DFT results

With r2SCAN, we obtain for InSc8ZnZr2 (No. 139) a lowest zone-center optical phonon frequency (negative if imaginary) of 73.35 cm⁻¹.

Calculations on MgLaPd2Al (I-4m2) with PBEsol yield a lowest zone-center optical phonon frequency (negative if imaginary) of 84.24 cm⁻¹.

With SevenNet-l3i5 (machine-learned potential), we obtain for AuNbTi (No. 129) (at 16 GPa) a lowest zone-center optical phonon frequency (negative if imaginary) of 80.36 cm⁻¹.

With MACE-MPA-0 (machine-learned potential), we obtain for HfSc2Ru3 (P4/mmm) a lowest zone-center optical phonon frequency (negative if imaginary) of 77.15 cm⁻¹.

With LDA, we obtain for Cu2S2SnTe2Zn (No. 42) a lowest zone-center optical phonon frequency (negative if imaginary) of 55.09 cm⁻¹.

Calculations on ZrRu4Si3 (P4/mmm) with PBEsol yield a lowest zone-center optical phonon frequency (negative if imaginary) of 106.7 cm⁻¹, a phonon-limited basal-plane resistivity at 300 K of 21.33 uOhm cm, a phonon resistivity ρ_ph parallel to c at T = 300 K of 110.7 uOhm cm, an electron-phonon interaction constant lambda of 0.253 and an electron mean free path λ (300 K) of 17.87 nm.

Calculations on Ag8ScZr (No. 83) with PBEsol yield a lowest zone-center optical phonon frequency (negative if imaginary) of 87.07 cm⁻¹.

Calculations on Ba2O6YZr (No. 12) with PBEsol yield a lowest zone-center optical phonon frequency (negative if imaginary) of 56.70 cm⁻¹.

With WC, we obtain for CaF2-type iron disilicide (+3.6% biaxial strain in the (001) plane) a lowest zone-center optical phonon frequency (negative if imaginary) of 270.1 cm⁻¹.

With rVV10, we obtain for Al2SSe2 (No. 8) (on the lattice of Ga2Se2S) a lowest zone-center optical phonon frequency (negative if imaginary) of 49.16 cm⁻¹.

Calculations on As2ScTi2Zr (No. 107) (on the lattice of ScZrTi2Sb2) with r2SCAN yield a lowest zone-center optical phonon frequency (negative if imaginary) of 109.0 cm⁻¹.

With PET-OMAD-S+D3(BJ) (machine-learned potential), we obtain for Bi3GaSe6 (R3m) (on the lattice of Bi3InSe6) a lowest zone-center optical phonon frequency (negative if imaginary) of 22.90 cm⁻¹.

With rVV10, we obtain for AlGa7S8 (No. 156) (+1% uniaxial strain along [11-20], other dimensions held) a lowest zone-center optical phonon frequency (negative if imaginary) of 14.95 cm⁻¹.

With r2SCAN, we obtain for GePb9 (No. 160) a lowest zone-center optical phonon frequency (negative if imaginary) of 13.48 cm⁻¹.

With r2SCAN, we obtain for KN2P (No. 227) (on the lattice of RbPN2) a lowest zone-center optical phonon frequency (negative if imaginary) of -200.3 cm⁻¹.

Calculations on CPb8Si7 (No. 160) with PBEsol yield a lowest zone-center optical phonon frequency (negative if imaginary) of 10.87 cm⁻¹.

Calculations on CaF4Sr (No. 166) with r2SCAN yield a lowest zone-center optical phonon frequency (negative if imaginary) of 118.4 cm⁻¹, a κ_l,avg (300 K) of 5.805 W/m-K, a lattice thermal conductivity κ_⊥ (normal to c) at 300 K of 5.901 W/m-K, a c-axis component of the lattice thermal conductivity tensor at 300 K of 5.612 W/m-K and a mean κ_lat of the monoisotopic crystal at T = 300 K of 5.817 W/m-K. Experiment gives CaF4Sr (alloy, Fm-3m) a thermal conductivity of 3.38 W/(m K) (295 K).

Calculations on MoPt5 (No. 65) with PBEsol yield a lowest zone-center optical phonon frequency (negative if imaginary) of 95.72 cm⁻¹.

With SevenNet-l3i5 (machine-learned potential), we obtain for CuHfSn (No. 129) (remark: doubtful: it relaxed to a cell whose proportions differ from the given one's by over 8%) a lowest zone-center optical phonon frequency (negative if imaginary) of 44.15 cm⁻¹.

With r2SCAN, we obtain for SiC (P3m1) (+1.5% uniaxial strain along [11-20]) a lowest zone-center optical phonon frequency (negative if imaginary) of 170.7 cm⁻¹.

Calculations on antiperovskite Ca3OSn (No. 221) (+2.25% biaxial strain in the (110) plane, other dimensions held) with PBEsol yield a lowest zone-center optical phonon frequency (negative if imaginary) of 97.50 cm⁻¹.

Calculations on AsAuBa (No. 187) with r2SCAN yield a lowest zone-center optical phonon frequency (negative if imaginary) of 71.23 cm⁻¹.

With PBEsol, we obtain for MgNi4Zr (No. 216) a lowest zone-center optical phonon frequency (negative if imaginary) of 116.8 cm⁻¹, an electron-phonon interaction constant lambda of 0.118 and an electron mean free path λ (300 K) of 9.329 nm.

With PBEsol, we obtain for Cu4PdSr (No. 187) a lowest zone-center optical phonon frequency (negative if imaginary) of 79.18 cm⁻¹, a phonon-limited basal-plane resistivity at 300 K of 8.024 uOhm cm, a phonon resistivity ρ_ph parallel to c at T = 300 K of 8.038 uOhm cm, an electron-phonon interaction constant lambda of 0.159 and an electron mean free path λ (300 K) of 22.61 nm.

With r2SCAN, we obtain for C2LaNSc2 (No. 164) (on the lattice of LaSc2NO2) a lowest zone-center optical phonon frequency (negative if imaginary) of 106.5 cm⁻¹.

Calculations on GaSCl (P21/m) with PET-OMat-S+D3(BJ) (machine-learned potential) yield a lowest zone-center optical phonon frequency (negative if imaginary) of 65.07 cm⁻¹.

With HSE06, we obtain for hafnium diantimonide (No. 129) (+6.75% shear strain between [110] and [001]) a lowest zone-center optical phonon frequency (negative if imaginary) of 61.14 cm⁻¹.

With PBEsol, we obtain for MgTi2O4 (Fd-3m) (+2% biaxial strain in the (110) plane) a lowest zone-center optical phonon frequency (negative if imaginary) of 176.2 cm⁻¹.

With r2SCAN, we obtain for As7P5Ru3 (No. 1) (+1% uniaxial strain along [010]) a lowest zone-center optical phonon frequency (negative if imaginary) of 124.9 cm⁻¹.

Calculations on LiNa2S4Ta (No. 111) with r2SCAN yield a lowest zone-center optical phonon frequency (negative if imaginary) of 42.99 cm⁻¹, a one-third of the trace of the high-frequency dielectric tensor of 2.417, a long-wavelength refractive index n_∞ averaged over polarisation directions of 1.555 and a birefringence (n_e − n_o) of 0.079.

With PBEsol+D3(BJ), we obtain for Rb2SCl6 (Fm-3m) a lowest zone-center optical phonon frequency (negative if imaginary) of 63.19 cm⁻¹, a one-third of the trace of the high-frequency dielectric tensor of 4.091, a long-wavelength refractive index n_∞ averaged over polarisation directions of 2.022 and a birefringence (n_e − n_o) of 0.000.

Calculations on Ge2HfTa2Zr (No. 107) (+0.5% uniaxial strain along [110]) with MACE-MPA-0 (machine-learned potential) yield a lowest zone-center optical phonon frequency (negative if imaginary) of 83.64 cm⁻¹.